## Cs3PoBr [P3m1]
r²SCAN+rVV10 results
formation energy: -1.44 eV per atom

## RuOsB2 [P-6m2]
DFT (r2SCAN) results
density: 12.74 g/cm³
energy above competing phases: 0 meV/atom
cohesive energy: 6.97 eV/atom
states at Fermi level: 0.23 per eV per atom

## KCr<sub>5</sub>S<sub>8</sub> (potassium chromium sulfide) [C2/m]
DFT-PBE results
density: 3.62 g/cm³
energy above competing phases: -14 meV/atom
cohesive energy: 4.11 eV/atom

## Cs<sub>6</sub>O<sub>2</sub>Te [P31m]
r²SCAN+rVV10 results
magnetic moment: 0.00 μB per atom

## intermetallic HfAl<sub>2</sub> [P6/mmm]
DFT-PBEsol results
elastic constant C33: 202.6 GPa
elastic constant C44: 85.96 GPa
Poisson's ratio (Hill average): 0.263
longitudinal speed of sound in a polycrystal: 5.233 km/s
transverse speed of sound in a polycrystal: 2.966 km/s
elastic Debye temperature: 379.8 K

## Ba1 Ni1 O2 [Fdd2, #43]
DFT (r2SCAN) results
formation energy: -1.84 eV per atom

## Li<sub>2</sub>Mn<sub>2</sub>(SO<sub>4</sub>)<sub>3</sub> [Cm]
r²SCAN+U results
magnetic moment: 0.00 μB per atom

## InGa2AlP4 [I-42m]
PET-OMat-S (machine-learned potential) results
mean lattice thermal conductivity at 300 K: 30.47 W/(m K)
lattice thermal conductivity across the c axis at 300 K: 31.16 W/(m K)
lattice thermal conductivity along the c axis at 300 K: 29.09 W/(m K)
mean lattice thermal conductivity at 300 K with a single isotope of each element: 30.92 W/(m K)

## Li5Hg3 [P63/mcm]
r²SCAN+rVV10 results
formation energy: -0.30 eV per atom

## La<sub>4</sub>SbP<sub>3</sub> [Pm-3m]
DFT-PBE results
formation energy: -1.44 eV per atom

## half-Heusler LiMgSb [F-43m]
DFT (r2SCAN) results
density: 3.48 g/cm³
cohesive energy: 2.65 eV/atom

## intermetallic PtMg<sub>2</sub> [Fm-3m]
revPBE results
volume: 21.1 Å³ per atom

## O4 Re1 Ti1 [Cmmm, #65]
DFT (r2SCAN) results
calculated band gap: 0.00 eV

## Al<sub>5</sub>NP<sub>4</sub> [Imm2], uniaxial strain ε = -0.8% along [010]
PET-OMAD-S (machine-learned potential) results
volume: 17.9 Å³ per atom

## HfZrTi<sub>2</sub>N<sub>4</sub> (hafnium zirconium titanium nitride) [P4/mmm]
PET-OMat-S (machine-learned potential) results
volume: 10.9 Å³ per atom

## ScYGaN<sub>3</sub> (scandium yttrium gallium nitride) [P3m1], lattice parameters set to ScInGaN<sub>3</sub> values
PET-MAD-S 1.6 (machine-learned potential) results
bulk modulus: 243 GPa

## delta-SrSiO<sub>3</sub>
DFT (r2SCAN) results
magnetic moment: 0.00 μB per atom

## hcp La [P63/mmc], at 4 GPa
MACE-MPA-0 (machine-learned potential) results
volume: 32.7 Å³ per atom
lab value: La (Fm-3m) at ambient pressure: volume 37.30 Å³/atom (diffraction)

## ZrNb<sub>2</sub>C (zirconium niobium carbide) [P6<sub>3</sub>/mmc], lattice parameters set to TiNb<sub>2</sub>C values
DFT (LDA) results
density of states within about 0.2 eV of the Fermi level: 0.826 states/eV per atom

## CuBS<sub>2</sub> [I-42d]
PBE0 results
band gap by PBE0: 3.47 eV
lab value: optical gap 3.61 eV (at an unstated temperature, by diffuse reflectance, on a powder)

## intermetallic Ba<sub>2</sub>Sn [Fm-3m]
DFT (r2SCAN) results
formation energy: -0.72 eV per atom

## Al<sub>2</sub>Zr<sub>2</sub>O<sub>7</sub> (aluminum zirconium oxide) [C2/m], at a pressure of 12 GPa
DFT (r2SCAN) results
hole mass (harmonic mean over directions): 1.583 m_e

## NaNi<sub>2</sub>Si<sub>2</sub> (sodium nickel silicide) [I4/mmm]
DFT (r2SCAN) results
density: 4.50 g/cm³
energy above competing phases: 80 meV/atom
cohesive energy: 4.24 eV/atom
states at Fermi level: 0.50 per eV per atom

## Pd2CrO5 [C2/m]
DFT (r2SCAN) results
density: 4.70 g/cm³
energy above competing phases: 85 meV/atom
cohesive energy: 4.29 eV/atom